TiNb$_{4}$ (space group I4/m) by r2SCAN => volume 17.8 Å³ per atom
CrPt$_{8}$ (space group I4/mmm) by r²SCAN + spin-orbit coupling => magnetic anisotropy constant 3.49 MJ/m³, magnetic anisotropy energy 3.0 meV per magnetic atom, magnetic anisotropy field 42 T, magnetic hardness parameter 9.94, bound on the energy product 9 kJ/m³, spin magnetisation 0.21 T
SnSi$_{3}$C (space group R3m), $\mathrm{V_{Si}}^{0}$ center (site 6 of 6), 40-atom supercell, referenced to the pure elements by vdW-DF2 (remark: doubtful: it includes the strain energy of another functional's geometry) => formation energy -1.75 eV
CsCl-type TiRe(111) with an orthorhombic Zr$_{2}$Se(100) overlayer by r²SCAN+rVV10 => work of separation 3.07 J/m², shortest distance across 2.45 Å, contact potential -0.45 eV
AgAl$_{3}$ (space group Pmmn), (010) slab, film thickness 4.0 Å by r2SCAN => mean distance to the nearest neighbour 2.673 Å, distance between the film's outermost nuclei 2.221 Å, shortest distance between two atoms 2.646 Å
Cd$_{3}$BeSe$_{4}$ (space group P-43m), $\mathrm{Br_{Se}}$ center, in the growth limit that most favours this defect by r²SCAN+rVV10 with HSE06 band edges => formation energy with Fermi level in mid gap 0.05 eV
Ag$_{3}$In$_{2}$(PO$_{4}$)$_{3}$ (space group C2/c) by r2SCAN (remark: without LO-TO splitting) => highest zone-center phonon frequency 1132 cm⁻¹
cubic CuBr(110)/tetragonal CuGaSe$_{2}$(110) heterostructure by r²SCAN+rVV10 with dielectric-dependent hybrid r²SCAN band edges (remark: not checked against measurements) => valence offset (film less substrate) -0.60 eV, conduction offset (film less substrate) 0.76 eV
wurtz-stannite Ag$_{2}$CdSiS$_{4}$ by DD-r²SCANH with spin-orbit coupling => theoretical band gap 2.66 eV [measured: band gap = 2.56 eV (powder, diffuse reflectance)]
P-4m2 Si3Ge(112) [diamond structure (110)] on F-43m AlP(110) by r²SCAN+rVV10 with HSE06 band edges (remark: not checked against measurements) => valence offset (film less substrate) 1.43 eV, conduction offset (film less substrate) -0.01 eV
double perovskite Sr$_{2}$CoUO$_{6}$ by r²SCAN+U and HSE06 => electronic permittivity 4.16, ionic permittivity 9.92, refractive index 2.04, birefringence 0.013, reflectance below the gap 0.117, electronic polarisability 16.9 Å³ per formula unit
Tb3Tm (space group I4/mmm) by r²SCAN with the coupling to phonons => Sommerfeld coefficient γ in r2SCAN 22.22 mJ/(mol K²)
Y4NiPd3 (space group Pm) by r2SCAN => resistivity times mean free path along worst axis 22.8 ×10⁻¹⁶ Ω m²
Mg$_{3}$GeO (space group Pm-3m) by r2SCAN (remark: without LO-TO splitting) => highest zone-center phonon frequency 430 cm⁻¹
YCoC$_{2}$ (space group Amm2) by r2SCAN (remark: metallic, and in good metals electrons carry most of the heat) => electronic thermal conductivity by Wiedemann Franz at 300 K 13 W/(m K), bulk over shear modulus 1.74, longitudinal sound speed 7.26 km/s, transverse sound speed 4.14 km/s, mean sound speed 4.60 km/s, Debye temperature 600 K, minimum lattice thermal conductivity 1.7 W/(m K)
Pd$_{2}$IrTe$_{6}$ (space group P-31m) by r²SCAN+rVV10 (remark: metallic, and in good metals electrons carry most of the heat) => bulk over shear modulus 2.11, longitudinal sound speed 3.41 km/s, transverse sound speed 1.84 km/s, mean sound speed 2.05 km/s, Debye temperature 211 K, minimum lattice thermal conductivity 0.47 W/(m K)